Calculated properties

LuGaO₃ in P6₃cm, no. 185, mobile holes (h⁺)
functional: r2SCAN + spin-orbit coupling
remark: The holes are so heavy that they may hop rather than move in bands, which the calculation assumes
Seebeck coefficient at 300 K (doping 1e+18 per cm³): 725 μV/K
Seebeck coefficient at 300 K (doping 1e+19 per cm³): 527 μV/K
Seebeck coefficient at 300 K (doping 1e+20 per cm³): 330 μV/K
Seebeck coefficient at 300 K (doping 1e+21 per cm³): 143 μV/K

Mg₃PtZn in Pmmn, no. 59
functional: DFT (r2SCAN)
states at the Fermi level: 0.39 per eV per atom

CsRbK2Cl4 in P2/m
functional: hybrid DFT (HSE06)
elastic Debye temperature: 179.8 K

BaSrEuBiO₆ in P1̄, no. 2
functional: DFT (r2SCAN)
net moment: 0.6 μB/atom

Ba₂SrPd₄Bi₃ in P4̄m2, no. 115
functional: r2SCAN+rVV10
volume: 27 Å³/atom

Cr4N3 in I4/mmm
functional: DFT (r2SCAN)
computed band gap: 0.0 eV

CaGa₂Se₄ in I422, no. 97
functional: r2SCAN+rVV10
energy above hull: 34 meV/atom
cohesive energy: 3.86 eV/atom
density: 4.74 g/cm³
experiment: CaGa2Se4 (BaIn2Se4 type, Fddd): density = 4.68 g/cm³ (directly measured density)

SnSi₃C₂Ge₂ in Pmm2, no. 25
functional: SOGGA
energy of formation: 0.3 eV/atom

BaCu₂GeTe₄ in P3₁21, no. 152, temperature: 300
functional: derived from AMSET without the carriers' screening of phonons (r2SCAN's bands fitted to HSE06's, with spin-orbit coupling), and from the phonons' Boltzmann equation (r2SCAN+rVV10)
peak figure of merit with electrons at 600 K for the lattice scaled from 300 K: 0.88

NbMnCoPt in Pmmm, no. 47
functional: DFT (r2SCAN)
bulk modulus: 191 GPa

K₃Na₃CoBr₈ in R3̄m, no. 166
functional: r2SCAN+U+rVV10
field gradient Vzz (K): -1.52 ×10²¹ V/m²
field gradient's asymmetry (K): 0.41
quadrupole coupling size (K): 2.22 MHz
highest NQR line (K): 1.14 MHz
field gradient Vzz (Na): 0.35 ×10²¹ V/m²
field gradient's asymmetry (Na): 0.41

Ca2AlTaO6 in P21/c
functional: DFT (r2SCAN)
strongest infrared line: 273 cm-1
strongest infrared line's intensity: 1349 km/mol
total infrared intensity: 10553 km/mol
highest polar longitudinal frequency: 793 cm-1

Ni₃AuSn₂ in P6/mmm, no. 191, P6/mmm order with 33% unlike pairs
functional: DFT (r2SCAN)
density: 10.22 g/cm³
mean distance to the nearest neighbour: 2.593 Å
lattice constant a: 5.143 Å
lattice constant c: 8.659 Å

SnPbSb₂O₄ICl in Amm2, no. 38, 1 + 1 superlattice
functional: MACE-MPA-0 (machine-learned potential)
elastic Debye temperature: 181.1 K

CaMg₉Ni₃ in C2/m, no. 12
functional: DFT (r2SCAN)
nearest neighbours (Mg–Ni): 2.69 Å
nearest neighbours (Ca–Mg): 3.27 Å

ScWN₃ in P2₁/m, no. 11
functional: DFT (r2SCAN)
isochoric specific heat at 298 K: 0.327 J/(g K)

crystalline Ta₃ScN₄ gate on Al₂O₃, interfacial oxygen 7 nm⁻²
functional: DFT (r2SCAN)
remark: a learned potential made the glass
work function of the parted electrode: 4.754 eV

Rb₂MnSiSe₄ in Fddd, no. 70
functional: r2SCAN+rVV10
nearest neighbours (Si–Se): 2.29 Å
nearest neighbours (Mn–Se): 2.51 Å
nearest neighbours (Rb–Se): 3.52 Å

KNa₂BN₂ in I4/mmm, no. 139
functional: DFT (r2SCAN)
distance to the next valence band: 0.00 eV

Ir in R-3m
functional: PET-OMAD-S (machine-learned potential)
volume: 14 Å³/atom
experiment: Ir (Fm-3m): volume = 14.15 Å³/atom (diffraction)

Ca₂Pd₄SnSi₃ in P4̄m2, no. 115, arsenic atom occupying a tin lattice site, 1 in 4
functional: hybrid DFT (HSE06)
substitution energy: 0.0 eV

CsSb₂O₄(PO₄) in C2/m, no. 12
functional: DFT (r2SCAN)
energy above hull: 0.0 meV/atom
cohesive energy: 4.59 eV/atom
density: 4.56 g/cm³
formation energy with spin-orbit coupling: -1.923 eV/atom

TlSc4S3 in P63/mmc
functional: DFT (r2SCAN)
bulk modulus: 92 GPa

MgRuZn4 in Immm
functional: DFT (r2SCAN)
reflectance (450 nm): 51 %
reflectance (550 nm): 47 %
reflectance (633 nm): 47 %
reflectance (650 nm): 46 %